Compound, Space group, System, Method, Volume [Å³/atom], experimental value
Na5Cm4Si4O17, I-4, -, r2SCAN meta-GGA, 12.7, -
CdFe2Br8, C2/m, -, r2SCAN+U+rVV10, 31.0, -
V5ReH3, Cm, -, r2SCAN meta-GGA, 9.8, -
C9H10ClN3O5Ru, P-1, -, r2SCAN+rVV10, 10.7, -
B1 CdO, -, -, rev-vdW-DF2, 13.3, volume = 12.94 Å³/atom (diffraction)
Na2AcPuSe4, P2/m, -, r2SCAN+rVV10, 28.2, -
CoNi2Pt3Cu6, C2/m, -, EAM (force field), 12.1, -
AuZn3, P63/mmc, -, r2SCAN meta-GGA, 14.8, AuZn3 (Pm-3n): volume = 15.43 Å³/atom (diffraction)
K3Ce2InS6, C2/m, -, r2SCAN+rVV10, 26.6, -
Zr2NiGeSi, C2/m, +1.2% biaxial strain parallel to (001), r2SCAN meta-GGA, 16.6, -
Cd4HgS4Te, Cm, +1.6% biaxial strain parallel to (001), SevenNet-0+D3(BJ) (machine-learned potential), 27.2, -
C9H5N, P-1, -, HSE06+D3, 11.5, "volume = 11.57 Å³/atom (173 K, diffraction)"
Ba2Mn2Sb2O, P63/mmc, -, r2SCAN+rVV10, 27.1, volume = 27.50 Å³/atom (diffraction)
Na3AuTe2, I4132, +3.6% uniaxial strain parallel to [111], HSE06 hybrid DFT, 31.4, -
YAuAgIn, F-43m, -, HSE06 hybrid DFT, 21.0, -
Ti3Pb, Cmcm, -, DFT-LDA, 17.3, -
Ti6MoAl, R-3m, -, r2SCAN meta-GGA, 16.9, -
AgGa2PSe2, I-4m2, -, vdW-DF-cx, 23.8, -
HgCu4S5, I-4, -, PBEsol+D3, 18.0, -
CrMn2Ni, P4/mmm, -, PET-OMat-S (machine-learned potential), 12.2, -
ZrGe0.75Si0.25O4, I41/a, random substitutional alloy, r2SCAN meta-GGA, 10.3, -
TiMo2, Cmcm, -, EAM (force field), 16.1, -
Sc5InGa4, P4/mmm, -, r2SCAN meta-GGA, 19.4, -
Mg3NbO5, P1, -, r2SCAN meta-GGA, 10.3, -